DFT results

Formula  Space group  Case  lab value  Functional  Remark  Result
Sr3V2AsO7  Cm  small pair separation  -  PBEsol0  doubtful  calculated largest eigenvalue gap in the neighborhood of the Fermi level 2.011 eV
ScInGa2N4  C2/m  neutral Va_Ga, 32-site supercell  -  LDA  doubtful: the moment doesn't fit the electron count, so bands are partly filled on this k-mesh  calculated largest eigenvalue gap in the neighborhood of the Fermi level 1.507 eV; calculated gap between the highest occupied and lowest unoccupied levels 0.000 eV
Hg3S2F2  I2_13  neutral Va_Hg, 28-site supercell  -  HISS  doubtful: the cell, or its vacuum, may be too small for this result  calculated largest eigenvalue gap in the neighborhood of the Fermi level 3.627 eV; calculated gap between the highest occupied and lowest unoccupied levels 3.627 eV
clinopyroxene MgGeO3  C2/c  Mo substituting for Ge, 1 in 8  undoped MgGeO3 (Pbca): optical gap 5.68 eV (polycrystal, 295 K, diffuse reflectance)  HISS  doubtful  calculated largest eigenvalue gap in the neighborhood of the Fermi level 3.214 eV
ilmenite-type zinc metasilicate  -  Ta_Zn, 1 out of 8  -  HSE06  -  calculated largest eigenvalue gap in the neighborhood of the Fermi level 4.089 eV; calculated gap between the highest occupied and lowest unoccupied levels 1.079 eV; M_tot per cell 3 Bohr magnetons; largest local spin magnetic moment μ_spin 1.292 Bohr magnetons
Mg6ZrS8  I4/mmm  P substituting for S (6-fold site), 1 in 16  -  DD-PBE0  doubtful  calculated largest eigenvalue gap in the neighborhood of the Fermi level 1.868 eV; M_tot per cell 1 Bohr magnetons; largest local spin magnetic moment μ_spin 0.284 Bohr magnetons
KHSeO3  P-1  -  -  HSEsol  -  calculated largest eigenvalue gap in the neighborhood of the Fermi level 5.781 eV; calculated gap between the highest occupied and lowest unoccupied levels 5.781 eV
Ga3P2As  C2/m  -  -  HSE06  -  calculated largest eigenvalue gap in the neighborhood of the Fermi level 1.204 eV; calculated gap between the highest occupied and lowest unoccupied levels 1.204 eV
K4CdBr6  R-3c  -  -  HSE06  -  calculated largest eigenvalue gap in the neighborhood of the Fermi level 4.484 eV; calculated gap between the highest occupied and lowest unoccupied levels 4.484 eV
FeZrBr6  C2/m  Te_Br (site 2 of 2), 1 out of 24  -  r2SCAN+rVV10  doubtful  calculated largest eigenvalue gap in the neighborhood of the Fermi level 0.539 eV
LiAuP2  Cc  Cu substituting for Au, 1 in 10  -  HSE06  -  calculated largest eigenvalue gap in the neighborhood of the Fermi level 0.710 eV; calculated gap between the highest occupied and lowest unoccupied levels 0.710 eV
CsHg2InSe4  I222  -  -  HSE06  -  calculated largest eigenvalue gap in the neighborhood of the Fermi level 2.465 eV; calculated gap between the highest occupied and lowest unoccupied levels 2.465 eV